According to r²SCAN, FeMnW (space group Imma, orthorhombic) has a cell volume per atom of 12.8 Å3/atom.
According to r2SCAN+U+rVV10, Ti3SCl7 (space group P3) has a cell volume per atom of 22.9 Å3/atom.
According to r²SCAN, InPdZnZr (space group F-43m, cubic) has a cell volume per atom of 17.8 Å3/atom.
According to MACE-MPA-0 (machine-learned potential), orthorhombic tridymite (silicon dioxide) (space group C2221, orthorhombic) (-2% uniaxial strain along [001]) has a cell volume per atom of 15.5 Å3/atom. As measured, unstrained SiO2 (C2221) has a volume of 15.08 Å³/atom (diffraction).
According to r²SCAN, LaSiP (space group Cmcm) has a cell volume per atom of 23.2 Å3/atom.
At the GGA-PBEsol level, AgCsF5 (space group C2/m, monoclinic) shows a cell volume per atom of 18.0 Å3/atom.
At the r2SCAN+rVV10 level, Ca4P (space group Pm-3m, cubic) shows a cell volume per atom of 36.2 Å3/atom.
At the r²SCAN level, UAu4Ge2 (space group Cmmm) shows a cell volume per atom of 19.4 Å3/atom.
At the r²SCAN level, B4Fe2Hf (space group Immm, orthorhombic) shows a cell volume per atom of 9.2 Å3/atom.
At the r²SCAN level, Al6F27RbSi2 (space group P63/mmc, hexagonal) shows a cell volume per atom of 15.0 Å3/atom.
At the GGA-PBEsol level, LaCuMnGe2 (space group I-4m2) shows a cell volume per atom of 18.0 Å3/atom.
At the r2SCAN+SOC level, Sr2RhGa (space group R3m) shows a cell volume per atom of 33.0 Å3/atom.
At the GGA-PBEsol level, WPdCu (space group Cmcm) shows a cell volume per atom of 13.7 Å3/atom.
At the GGA-PBEsol level, MoP3SnTa3 (space group Amm2, orthorhombic) shows a cell volume per atom of 16.4 Å3/atom.
According to HSE, Sm3AgSiS7 (space group P63) has a cell volume per atom of 21.4 Å3/atom.
At the r2SCAN+rVV10 level, ordered Cs0.5Rb0.5Br (space group P4/mmm, tetragonal) shows a cell volume per atom of 36.2 Å3/atom.
According to MACE-MPA-0 (machine-learned potential), Cl2HgO2PbSn (space group Cm, monoclinic) has a cell volume per atom of 22.8 Å3/atom.
According to r²SCAN, Br3LiPb (space group Pm-3m, cubic) has a cell volume per atom of 40.9 Å3/atom.
According to PET-OMAD-S (machine-learned potential), CuPt2W (space group P4/mmm, tetragonal) (-0.75% biaxial strain in the (100) plane) has a cell volume per atom of 14.1 Å3/atom.
At the r²SCAN level, BN4Zr5 (space group I4/m, tetragonal) shows a cell volume per atom of 12.5 Å3/atom.
According to r²SCAN, alpha-silver gallate (space group R-3m, rhombohedral) (-2% biaxial strain in the (0001) plane) has a cell volume per atom of 11.6 Å3/atom. Experimentally, unstrained AgGaO2 (Pna21) has a volume of 13.59 Å³/atom (293 K, diffraction).
According to HSE, I2S2Sn3 (space group C2/m, monoclinic) has a cell volume per atom of 35.1 Å3/atom.
At the GGA-PBEsol level, Cu5Co6Ga (space group Cmmm) shows a cell volume per atom of 11.1 Å3/atom.
At the r2SCAN+rVV10 level, α-bismuth trioxide shows a cell volume per atom of 16.3 Å3/atom. Measurements on Bi2O3 (P21/c) find a volume of 16.51 Å³/atom (diffraction).
At the GGA-PBEsol level, Al4As6BSb (space group P3m1, trigonal) shows a cell volume per atom of 22.7 Å3/atom.
According to r²SCAN, Y3MnPt12 (space group P4/mmm) has a cell volume per atom of 16.6 Å3/atom.
At the GGA-PBEsol level, La3O (space group R-3c) shows a cell volume per atom of 26.1 Å3/atom.
At the r²SCAN level, Co4MgTi5 (space group P4/mmm, tetragonal) shows a cell volume per atom of 14.6 Å3/atom.
According to r²SCAN, Cu2NpO8Ru (space group Cmmm, orthorhombic) has a cell volume per atom of 11.0 Å3/atom.
At the PET-OMat-S (machine-learned potential) level, ordered Sr0.5Ca0.5Sc2O4 (space group F-43m, cubic) shows a cell volume per atom of 14.1 Å3/atom.
According to PET-MAD-S 1.6 (machine-learned potential), Cu2P (space group Fm-3m, cubic) has a cell volume per atom of 13.5 Å3/atom.
At the r²SCAN level, IrMg2Nb (space group F-43m, cubic) shows a cell volume per atom of 16.4 Å3/atom.